Formula	Symmetry	System	Method	V/N [Å^3/atom]	experiment
HfSe0.75S2.25	No. 11	disordered solid solution	r2SCAN+rVV10	21.3	-
MgZnHfTiN4	P2/m	+2.4% biaxial strain in the (001) plane	r2SCAN meta-GGA	10.9	-
monoclinic BeKCsBr4	No. 11	-	r2SCAN+rVV10	31.8	-
rhombohedral OsRu2Ba3O9	No. 166	-	r2SCAN meta-GGA	14.0	-
tetragonal Al3Ni4MgCa2	No. 115	-	DFT (PBEsol)	17.0	-
monoclinic NbLiO3	No. 12	-	r2SCAN meta-GGA	11.8	NbLiO3 (R3c): volume = 10.62 Å³/atom (293 K, diffraction)
Ti3V3C4	P3m1	-	HSE06 hybrid DFT	11.2	-
rhombohedral Mg2La3N4	No. 166	-	DFT (PBEsol)	15.9	-
orthorhombic Cr2MnO4	No. 62	-	r2SCAN+U	9.7	Cr2MnO4 (Fd-3m): volume = 10.72 Å³/atom (diffraction)
ScFe4Ga	F-43m	-	r2SCAN meta-GGA	13.8	-
orthorhombic MgAgNaF4	No. 74	-	r2SCAN meta-GGA	13.8	-
Mo2Ir3B5	Imm2	-	r2SCAN meta-GGA	10.6	-
Fe6CN2	P-31m	-	DFT (PBEsol)	9.1	-
Sr4SbAsO	I4mm	-	r2SCAN+rVV10	28.9	-
monoclinic VBiO5	No. 15	-	r2SCAN meta-GGA	15.7	-
rhombohedral ordered Y2CSe0.5S0.5	No. 160	2/2 SL	DFT (PBEsol)	19.1	-